Simulation summary

Task: estimate the r²SCAN result for monoclinic Pd8Se2Te (C2/m, no. 12).
Answer: ρλ along the worst axis 31.8 ×10⁻¹⁶ Ω m²

Q: What does r²SCAN + SOC give for monoclinic Ga2MgO4 (Cm, no. 8)?
A: The spin splitting of the valence band is 0.00 meV and the spin-orbit-induced spin splitting in the conduction band is 0.00 meV.

Task: estimate the v2-sregTM result for cadmium on the titanium site (15-fold site) in hexagonal Si3Ti5 (P6_3/mcm, no. 193) (1 out of 20).
Answer: DOS near EF (about ±0.4 eV) 0.689 states/eV per atom

Task: estimate the r²SCAN result for YNiGa3Ge (I4mm).
Answer: theoretical density 6.86 g/cm^3, energy above the lowest-energy combination of other phases 24 meV/atom, cohesion energy 4.06 eV per atom and electronic density of states at the Fermi level N(EF) 0.36 per eV per atom

Task: estimate the r²SCAN result for hexagonal Ag3BaMg (P6_3/mmc, no. 194).
Answer: ρλ along the worst axis 20.0 ×10⁻¹⁶ Ω m²

Task: estimate the HSE result for silicon on the zinc site paired with a vacant oxygen site in wurtzite OZn (P6_3mc, no. 186) (remark: Si_Zn–v_O(+4) may not be converged).
Answer: complex binding energy (Si_Zn^{2+} + Va_O^{2+} ⇌ (Si_Zn-Va_O)^{4+}, positive means attraction) -1.64 eV

Task: estimate the DD-r²SCANH result for rhombohedral CrInO3 (R-3, no. 148).
Answer: calculated largest spacing between adjacent energy levels near the Fermi level 3.807 eV, calculated electronic gap between occupied and empty levels 3.807 eV and largest single-site spin moment (m_max) 2.901 μ_B
In the lab, CrInO3 (Pnma) shows an ordered moment of 2.5 μB (for Cr, at 1.5 K, by neutron diffraction, on a polycrystal).

Q: What does GW (G₀W₀@r²SCAN) give for trigonal AlKMo2O8 (P-3m1, no. 164)?
A: The calculated bandgap energy is 6.8 eV.

Q: What does mTASK give for hexagonal In2Mg2O5 (P6_3/mmc, no. 194)?
A: The CBM effective mass is 0.33 m₀.

Task: estimate the r²SCAN+rVV10 shifted to the HSE06 gap result for tetragonal BBa2Br17Zr6 (I4/m, no. 87).
Answer: long-wavelength index of refraction 2.41, electronic contribution to the dielectric constant 5.80, refractive index at a wavelength of 589 nm 2.60, long-wavelength birefringence 0.045, birefringence value (Δn) at λ = 589 nm 0.087 and direct optical absorption onset E_onset at 1 μm⁻¹ 1.62 eV

Q: What does r²SCAN give for tetragonal ordered Zr0.2Ti0.8Fe (P4/mmm, no. 123)?
A: The dNN(Ti–Fe) is 2.59 angstrom and the dNN(Zr–Fe) is 2.77 angstrom.

Task: estimate the r²SCAN result for VMo2Ge (P42/mmc).
Answer: heat of formation -0.3 eV per atom

Q: What does r²SCAN give for La5IrGe2N (Cmc21)?
A: The total spin magnetic moment with spin-orbit coupling is 0.58 μB per formula unit.

Task: estimate the r²SCAN result for tetragonal Al2CuPtY (I4mm, no. 107).
Answer: volume-normalised absorption cross-section of a small spherical particle in water over 400–700 nm 26 μm²/μm³ and volume-normalised absorption cross-section of a small spherical particle in water over 700–1350 nm 3.6 μm²/μm³

Q: What does r²SCAN give for monoclinic MoNbW4 (C2/m, no. 12)?
A: The Im ε_inter at ħω = 0.5 eV is 40, the Im ε_inter at ħω = 0.75 eV is 22, the Im ε_inter at ħω = 1 eV is 29, the Im ε_inter at ħω = 1.25 eV is 32, the Im ε_inter at ħω = 1.5 eV is 31 and the Im ε_inter at ħω = 2 eV is 25.

Task: estimate the GGA-PBEsol result for tetragonal CuKO (I4/mmm, no. 139) (remark: without LO-TO splitting).
Answer: highest-frequency Γ mode without LO–TO splitting 606 cm⁻¹

Q: What does r²SCAN give for orthorhombic Ca4Ga3Ge (Pmm2, no. 25)?
A: The theoretical density is 3.55 g/cm^3, the energy above the lowest-energy combination of other phases is 22 meV/atom, the cohesion energy is 3.20 eV per atom and the electronic density of states at the Fermi level N(EF) is 0.50 per eV per atom.

Task: estimate the r²SCAN+rVV10 result for a MoSe2 (0001)/InP (111)B stack, fit 2.
Answer: work of separation 0.362 J/m^2, shortest nearest-neighbour distance across the interface 3.07 angstrom and interface dipole potential -0.416 eV

Q: What does r²SCAN with HSE06 band edges give for germanium on the arsenic site in monoclinic As2Rh (P2_1/c, no. 14) (4e site, x = 0.16, y = 0.13, z = 0.82, in the growth limit that most favours the defect)?
A: The formation energy with the Fermi level at midgap is 0.14 eV.

Task: estimate the GAM result for rhombohedral B4Zr5 (R-3m, no. 166).
Answer: DOS near EF (about ±0.2 eV) 0.602 states/eV per atom

Q: What does r²SCAN give for a dilute Cu solute in V6Fe7 (R-3m)?
A: The solution enthalpy ΔH_sol of copper is 0.19 eV, the enthalpy of solution of Cu at saturation is 0.19 eV, the ΔV_rel(Cu) is 0.4 Å3 and the ΔH_sol(saturation) − ΔH_sol(elemental reference) is 0.00 eV.

Q: What does GGA-PBEsol give for tetragonal Co4Rh5Zn (P4/mmm, no. 123)?
A: The DOS near EF (about ±0.2 eV) is 1.517 states/eV per atom, the spin polarization near the Fermi level is -0.97 % and the largest single-site spin moment (m_max) is 1.534 μ_B.

Q: What does r²SCAN + SOC give for conduction-band electrons in tetragonal Ba5Bi2OTe (P4/mmm, no. 123) (remark: The undoped crystal's own electrons and holes change the coefficient by 10 μV/K or more up to 10¹⁹ per cm³ at 600 K and up to 10¹⁹ at 900 K, and the second set's often at heavier doping and lower temperature too. Those values, of which some even have their sign reversed, hang on the gap, and on giving electrons and holes the same relaxation time. r2SCAN usually makes a gap too narrow)?
A: The maximum power factor per unit relaxation time (PF/τ) at 300 K is 7.0 ×10¹⁰ W/(m K² s), the maximum power factor per unit relaxation time (PF/τ) at 600 K is 21 ×10¹⁰ W/(m K² s) and the maximum power factor per unit relaxation time (PF/τ) at 900 K is 36 ×10¹⁰ W/(m K² s).

Task: estimate the GGA-PBEsol result for rhombohedral ordered In0.6Ga0.4As0.2P0.8 (R3m, no. 160).
Answer: frequency of the lowest Γ-point optical mode (negative values denote imaginary frequencies) 36.90 cm⁻¹, average κL at 300 K 18.97 W/(m·K), lattice thermal conductivity κ⊥ (normal to c) at 300 K 21.05 W/(m·K) and Tr(κL)/3 at 300 K with zero isotopic mass variance 19.19 W/(m·K)

Task: estimate the r²SCAN+rVV10 result for triclinic C22H24N6O12Zn2 (P-1, no. 2).
Answer: CBM effective mass 13.00 m₀

Task: estimate the r²SCAN result for AlB2-type ScZn2.
Answer: lattice parameter a 4.307 angstrom, c 3.193 angstrom, theoretical density 5.688 g/cm^3 and average nearest-neighbor distance ⟨dNN⟩ 2.643 angstrom

Task: estimate the BEEF-vdW result for hexagonal Mo2PtS8W (P-6m2, no. 187).
Answer: atomic volume 20 Å³/atom

Q: What does r²SCAN with HSE06 band edges give for Si vacancy in chalcopyrite BeSiAs2 (I-42d) (remark: further charges may be stable)?
A: The zero-phonon line for hole capture in charge state -2 is 1.15 eV, the reorganization energy for hole capture by the q = -2 defect is 0.13 eV, the mean energy of the phonons coupled to hole capture by a centre of charge -2 is 35 meV, the lower bound on the Huang–Rhys factor S for hole capture in charge state -2 is 3.7, the classical energy barrier for hole capture by multiphonon emission at charge -2 is 2.01 eV and the Eem (radiative h⁺ capture, initial charge -2) is 1.02 eV.

Task: estimate the PBEsol+D3 result for Al2In2P2AsSb (P1) (remark: doubtful: it includes the strain energy of another functional's geometry).
Answer: energy relative to the composition-weighted average of In4P2AsSb and Al4P2AsSb in their I-4 forms -4.296 meV/atom

Task: estimate the r²SCAN result for Ag2Zn7Ga2 (C2/m).
Answer: volume-normalised absorption cross-section of a small spherical particle in water over 400–700 nm 7.8 μm²/μm³ and volume-normalised absorption cross-section of a small spherical particle in water over 700–1350 nm 2.3 μm²/μm³

Q: What does WC give for rock-salt LaS (Fm-3m)?
A: The DOS near EF (about ±0.2 eV) is 0.556 states/eV per atom, the mean Fermi speed is 7.113 10⁵ m/s, the Voigt–Reuss–Hill shear modulus is 42.75 GPa, the Young's modulus (Voigt–Reuss–Hill average) is 110.8 GPa, the C11 is 221.2 GPa and the C12 is 25.38 GPa.

Q: What does HSE give for a vacant gallium site in chalcopyrite AgGaSe2 (remark: further charges may be stable)?
A: The (2+/+) thermodynamic transition level above the valence band edge is 0.23 eV, the (2+/+) thermodynamic transition level below the conduction band edge is 1.17 eV, the (2-/3-) thermodynamic transition level above the valence band edge is 1.11 eV and the (2-/3-) thermodynamic transition level below the conduction band edge is 0.29 eV.